Simulation summary

Compound  Symmetry  Case  Theory  Result  observed
CsCl-type VRu  -  -  r²SCAN  square root of the per-axis mean-square displacement (MSD) of V at 298 K 0.078 Å; square root of the per-axis mean-square displacement (MSD) of Ru at 298 K 0.076 Å  -
NaBiO2  C2/c, monoclinic  -  r²SCAN  net magnetization 0.0 Bohr magnetons per atom  -
GeAs2-type SiP2  -  for T = 600 K  r2SCAN+rVV10  50% thermal conductivity accumulation frequency at 100 nm grain size 106 cm^-1; 90% thermal conductivity accumulation frequency at 100 nm grain size 204 cm^-1  -
PdPt7  Fm-3m, cubic  -  HSE06  calculated band gap 0.0 eV  -
NbNi3Zn2  P4/mmm  -  r²SCAN  interband contribution to ε_2 at 3 eV 12; interband contribution to ε_2 at 5 eV 9.4  -
Ni2ZnGe  P4/mmm, tetragonal  -  r²SCAN  unscreened plasma energy of the conduction electrons 6.63 eV; lowest unscreened intraband plasma energy over electric-field directions 6.27 eV; lowest plasmon frequency 18.53 eV; −ε′/ε″ (633 nm) 0.35; solar absorptance at zero transmittance 40 %; visible light transmittance of a 10 nm film 40 %  -
alpha-Li2O  -  -  r2SCAN+D4  static ε_r 7  static permittivity = 8.06 (by infrared reflectivity, on a single crystal)
Pm-3m NiAl(110) on Cmcm CaPtO3(010)  -  -  r2SCAN+rVV10  closest atomic contact across the interface 1.74 Å; interface dipole potential -1.69 eV  -